We ran r2SCAN+rVV10 with HSE06 band edges on a RuIn$_3$(100)/ZnSiN$_2$(010) junction and found that its valence-band offset (RuIn$_3$ minus ZnSiN$_2$) is 2.17 eV and its conduction-band offset (RuIn$_3$ minus ZnSiN$_2$) is -2.15 eV.
We ran r2SCAN+rVV10 on Pb(001) on Ti-ended Ti2AlC(0001) (211 MAX structure) and found that its reversible work per unit area to separate the interface into two free surfaces is 2.58 J/m², its work of adhesion (lesser of the work of separation and twice the metal surface energy) is 0.93 J/m², its θ$_c$ is 0 deg and its interface distance d$_{int}$ is 2.37 angstrom.
When 2H-WSe$_2$ is calculated with r2SCAN+rVV10, the V/N is 21.0 Å^3/atom. In the lab, it shows a volume of 20.15 Å³/atom (diffraction).
We ran DFT (r2SCAN) on a Sn$_{\mathrm{Si}}$ center (site 1 of 3) in PtNi$_2$Si$_3$ in R3m, No. 160 (1 in every 12 substituted) and found that its ΔE$_{sub}$ is 0.43 eV.